DFT results

r²SCAN predicts that Y₃Cu₄Sn₄ [Immm, #71] has an E_above_hull of 0.0 meV atom⁻¹, an energy of cohesion of 4.29 eV/atom, a density of states at the Fermi energy of 0.19 per eV per atom, a γ_band of 5.1 mJ/(mol K²), a density ρ of 7.31 g/cm^3 and a formation energy per atom including spin-orbit coupling of -0.568 eV/atom.
r²SCAN predicts that SrZr₂N₃ [Immm, #71] has an E_above_hull of 59 meV atom⁻¹, an energy of cohesion of 6.23 eV/atom, a density of states at the Fermi energy of 0.36 per eV per atom, a γ_band of 5.10 mJ/(mol K²) and a density ρ of 5.73 g/cm^3.
r²SCAN predicts that BaSrAg₂P₂ [P3̄m1, #164] has an entropy at 298.15 K of 235.26 J/(mol K).
PBEsol+DMFT gives the (110) surface of ZrNbMn₂ [P4/mmm, #123] (8.7 Å thick layer) an electronic heat capacity coefficient of 27.096 mJ/(mol K²).
r²SCAN gives SrAl₂S₄ [I422, #97] an entropy at 298.15 K of 189.35 J/(mol K).
r²SCAN predicts that Al₂(Se₂O₅)(SeO₃)₂ [Pc, #7] has a heat capacity at constant volume (50 K) of 46 J/(mol K), a heat capacity at constant volume (100 K) of 121 J/(mol K), a heat capacity at constant volume (200 K) of 235 J/(mol K), a heat capacity at constant volume (298 K) of 303 J/(mol K), a heat capacity at constant volume (600 K) of 382 J/(mol K) and a heat capacity at constant volume (1000 K) of 408 J/(mol K).
r²SCAN gives PtCu₃ [I4/mmm, #139] an E_above_hull of 0.0 meV atom⁻¹, an energy of cohesion of 4.50 eV/atom, a density of states at the Fermi energy of 0.29 per eV per atom, a γ_band of 2.72 mJ/(mol K²), a density ρ of 12.81 g/cm^3 and a formation energy per atom including spin-orbit coupling of -0.146 eV/atom. In experiments on PtCu3 (Pm-3m), the formation enthalpy is -43.2 kJ/mol.
r²SCAN gives Ba2Pd4Ge3Bi [P-4m2] an E_above_hull of 79 meV atom⁻¹, an energy of cohesion of 4.09 eV/atom, a density of states at the Fermi energy of 0.51 per eV per atom, a γ_band of 12.0 mJ/(mol K²), a density ρ of 8.36 g/cm^3 and a formation energy per atom including spin-orbit coupling of -0.646 eV/atom.
r²SCAN gives Y₂CSb [P6₃/mmc, #194] an E_above_hull of 128 meV atom⁻¹, an energy of cohesion of 5.41 eV/atom, a density of states at the Fermi energy of 0.28 per eV per atom, a γ_band of 2.64 mJ/(mol K²), a density ρ of 5.84 g/cm^3 and a formation energy per atom including spin-orbit coupling of -0.808 eV/atom.
PBEsol+DMFT gives the (101̄0) surface of Zr₂TiAl₃ [P6₃/mmc, #194] (4.7 Å thick layer) an electronic heat capacity coefficient of 26.766 mJ/(mol K²).
r²SCAN gives NbMoPt₁₄ [P4/mmm, #123] an E_above_hull of 38 meV atom⁻¹, an energy of cohesion of 6.02 eV/atom, a density of states at the Fermi energy of 0.82 per eV per atom, a γ_band of 31.0 mJ/(mol K²), a density ρ of 19.72 g/cm^3 and a formation energy per atom including spin-orbit coupling of -0.275 eV/atom.
r²SCAN predicts that Ba₅Ir₂O₉ [P321, #150] has a heat capacity at constant volume (50 K) of 93 J/(mol K), a heat capacity at constant volume (100 K) of 179 J/(mol K), a heat capacity at constant volume (200 K) of 286 J/(mol K), a heat capacity at constant volume (298 K) of 336 J/(mol K), a heat capacity at constant volume (600 K) of 381 J/(mol K) and a heat capacity at constant volume (1000 K) of 392 J/(mol K).